{"formula": "Ag2Br4Zn", "sg": "#227", "xc": "a hybrid's calculation of manganese's light (HSE06 ΔSCF on r2SCAN+U's structure, scaled to measurement)", "photon energy of Mn(II) emission [eV]": 2.35}
{"formula": "AlNOZn", "sg": "#33", "xc": "a hybrid's calculation of manganese's light (HSE06 ΔSCF on r2SCAN+U's structure, scaled to measurement)", "photon energy of Mn(II) emission [eV]": 1.993}